Calculated properties

[DFT-r2SCAN] LiVPt6 (P4/mmm): magnitude of ms(V) with SOC = 1.08 Bohr magnetons
[DFT-r2SCAN] cubic BaF2 (remark: without LO-TO splitting): top zone-centre optical mode = 245 cm^-1 [measured: highest zone-centre phonon = 240.9 cm⁻¹ (fluorite, single crystal, 300 K, Raman spectroscopy)]
[DFT-r2SCAN] chalcopyrite GaAgSe2 (I-42d, No. 122), small electron polaron (remark: no self-trapped carrier was found): polaron binding energy = 0.00 eV
[r2SCAN+rVV10] PdMn2Te6 (P-31m, No. 162): PDOS(EF) of manganese 3d orbitals per eV per atom of Mn = 0.24, PDOS(EF) of palladium 4d orbitals per eV per atom of Pd = 0.22, PDOS(EF) of tellurium 5s orbitals per eV per atom of Te = 0.016, PDOS(EF) of tellurium 5p orbitals per eV per atom of Te = 0.43
[DFT-r2SCAN] Sc7P3 (P63mc), (10-11) surface, ending in 2 Sc over ScP: workfunction = 3.33 eV
[r2SCAN+rVV10] hexagonal Zr(0001)/tetragonal ZrSiSe(001) junction: W_sep = 2.20 J/m², shortest film–substrate distance = 2.55 Å, work function of the film minus that of the substrate = -0.52 eV
[r2SCAN+rVV10] Y3Sb2P (P-3m1, No. 164): volume per atom = 27.1 Å³ per atom
[DFT-r2SCAN] Ba2As2TeO9 (P-1, No. 2): Fröhlich coupling constant α for electrons = 6.59, mean energy of the longitudinal polar phonons = 45 meV
[r2SCAN + spin-orbit coupling] NbSrO2N (Ima2, No. 46) (remark: The undoped crystal's own electrons and holes change the coefficient by 10 μV/K or more up to 10¹⁹ per cm³ at 900 K, and the second set's often at heavier doping and lower temperature too. Those values hang on the gap, and on giving electrons and holes the same relaxation time. r2SCAN usually makes a gap too narrow. HSE06 gives these bands a gap of 1.37 eV): intrinsic carrier conc. (T = 600 K) = 2.7e+16 cm^-3, intrinsic carrier conc. (T = 900 K) = 8.2e+17 cm^-3
[DFT-r2SCAN] V2Zn3Pb3PoO14 (P321, No. 150): 6s-projected electron count per Pb site in the occupied bands = 1.9, occupied Pb 6s band center relative to the valence band maximum = -5.15 eV, 6p-projected electron count per Pb site in the occupied bands = 0.8, occupied Pb 6p band center relative to the valence band maximum = -2.67 eV, 3d-projected electron count per Zn site in the occupied bands = 9.9, occupied Zn 3d band center relative to the valence band maximum = -4.08 eV
[r2SCAN + spin-orbit coupling] ScSbTe3 (Pnma, No. 62) (remark: The undoped crystal's own electrons and holes change the coefficient by 10 μV/K or more up to 10¹⁸ per cm³ at 600 K and up to 10¹⁹ at 900 K, and the second set's often at heavier doping and lower temperature too. Those values hang on the gap, and on giving electrons and holes the same relaxation time. r2SCAN usually makes a gap too narrow. HSE06 gives these bands a gap of 0.95 eV): a-axis electrical conductivity per relaxation time σ/τ of the undoped material at 600 K = 0.0030 ×10¹⁸ per Ω m s, a-axis electrical conductivity per relaxation time σ/τ of the undoped material at 900 K = 0.043 ×10¹⁸ per Ω m s, undoped electrical conductivity over relaxation time along the b axis at 600 K = 0.014 ×10¹⁸ per Ω m s, undoped electrical conductivity over relaxation time along the b axis at 900 K = 0.24 ×10¹⁸ per Ω m s, intrinsic c-axis conductivity normalised by the relaxation time τ at 600 K = 0.0032 ×10¹⁸ per Ω m s, intrinsic c-axis conductivity normalised by the relaxation time τ at 900 K = 0.044 ×10¹⁸ per Ω m s
[DFT-r2SCAN] In12GeBi3 (P4/mmm, No. 123): ħω_p (intraband, unscreened) = 7.27 eV, lowest of the three principal unscreened plasma energies = 7.19 eV, ħω of the lowest plasmon = 11.27 eV, LSPR quality factor −ε′/ε″ (λ = 633 nm) = 1.2, αs (opaque sample) = 16 %, daylight transmittance of a 10 nm film = 13 %
[DFT-r2SCAN] Cu2CaSi2 (I4/mmm, No. 139): principal component of the electric field gradient at the calcium site = 0.46 ×10²¹ V/m², Ca quadrupolar asymmetry parameter ηQ = 0.00, size of the Ca NMR quadrupolar coupling CQ = 0.453 MHz, highest NQR transition frequency for Ca = 0.097 MHz, principal component of the electric field gradient at the copper site = -0.32 ×10²¹ V/m², Cu quadrupolar asymmetry parameter ηQ = 0.00
[DFT-HSE06] PuCs2O2Br4 (P21/c, No. 14): theoretical electronic band gap = 2.16 eV
[r2SCAN + spin-orbit coupling] CaO2H2-II, conduction electrons: thermopower at room temperature for a doping level of 1e+18 cm⁻³ = -402 uV/K, thermopower at room temperature for a doping level of 1e+19 cm⁻³ = -212 uV/K, thermopower at room temperature for a doping level of 1e+20 cm⁻³ = -68 uV/K
[HSE06 + spin-orbit coupling] BiAgOS (P4/nmm, No. 129), valence-band holes: thermopower at 600 K for a doping level of 1e+18 cm⁻³ = 674 uV/K, thermopower at 600 K for a doping level of 1e+19 cm⁻³ = 476 uV/K, thermopower at 600 K for a doping level of 1e+20 cm⁻³ = 282 uV/K, thermopower at 600 K for a doping level of 1e+21 cm⁻³ = 118 uV/K
[r2SCAN+D3(BJ)] C10H8BrN3O2 (P21/m, No. 11), biaxially strained by -2% in the (001) plane: theoretical electronic band gap = 2.49 eV
[DFT-r2SCAN] Ba2PtAg (Amm2): reflectance (λ = 450 nm) = 40 %, reflectance (λ = 550 nm) = 38 %, reflectance (λ = 633 nm) = 44 %, reflectance (λ = 650 nm) = 45 %
[DFT-r2SCAN] HfZr3C2 (Pmn21): volume per atom = 17.0 Å³ per atom
[PBEsol+DMFT] In2Co (P4/mmm, No. 123): max. long-lived d moment (PM state) = 0.215 Bohr magnetons, highest instantaneous on-site magnetic moment of the d electrons = 1.402 Bohr magnetons, effective mass enhancement = 1.401
[r2SCAN shifted to the HSE06 gap] CaRu(PO4)2 (C2/m): theoretical energy difference ΔE (absorption onset minus band gap) = 0.09 eV, direct optical absorption onset E_onset at 10 μm⁻¹ = 3.22 eV, direct absorption coefficient at 589 nm = 0.00 per μm, ideal PCE at 0.5 μm absorber thickness (direct transitions only) = 7.9 %
[DFT-r2SCAN] amorphous Ni41Cu24Al23P12 (remark: a learned potential made the glass; this method failed its lab check): thermal conductivity at room temperature = 5.68 W m-1 K-1, electron thermal conductivity at room temperature = 4.98 W m-1 K-1, lattice component of the thermal conductivity at room temperature = 0.70 W m-1 K-1
[DFT-r2SCAN] Fe0.254Pt0.746 (Fm-3m, No. 225), random substitutional alloy: volume per atom = 14.7 Å³ per atom
[r2SCAN + spin-orbit coupling] ThH2S (Pmmn, No. 59): SOC-induced valence-band spin splitting = 0.00 meV, valence-band linear Rashba/Dresselhaus spin-splitting coefficient = 0.00 eV Å, spin splitting ΔCB = 0.00 meV, spin-splitting coefficient α for conduction electrons = 0.00 eV Å
[r2SCAN+rVV10] Tm2CeCs2S6 (C2/m, No. 12): first-neighbor distance r(Tm–S) = 2.71 Å, first-neighbor distance r(Ce–S) = 2.73 Å, first-neighbor distance r(Cs–S) = 3.47 Å
[DFT-r2SCAN] Mg12Sr (I4/mmm, No. 139): phonon energy ħω below which 50% of the resistivity ρ(77 K) arises = 15 meV
[r2SCAN+rVV10] GaTe (R-3m, No. 166), calculated at 300 K: 50% quantile of the κL-weighted phonon frequency distribution for a 100 nm grain size = 52 cm^-1, 90% quantile of the κL-weighted phonon frequency distribution for a 100 nm grain size = 85 cm^-1
[PET-OMat-S (machine-learned potential)] TiCs2F4Cl2 (C2/m, No. 12), external pressure of 3 GPa: volume per atom = 21.3 Å³ per atom
[PET-MAD-S 1.6 (machine-learned potential)] hexagonal WC, uniaxial strain ε = -1.2% along [1-100]: volume per atom = 10.5 Å³ per atom [measured: unstrained WC (P-6m2): volume = 10.38 Å³/atom (300 K, diffraction)]
[DFT-PBEsol] GaNi8 (I4/mmm, No. 139): lowest zone-centre optic mode frequency (negative when imaginary) = 167.3 cm^-1
[r2SCAN+rVV10] MgHgZn2Se4 (I-42m), (110) surface, ending in MgHgSe2 over Zn2Se2, from the bulk band edges: surface electron affinity χ = 4.47 eV
[r2SCAN+rVV10] ML MoSe2/Cu(100) interface: work per unit area to rigidly separate the interface = 0.989 J/m², interface distance d = 2.403 Å, work function Φ of the contact = 4.670 eV, vacuum level shift on adding the 2D layer = -0.197 eV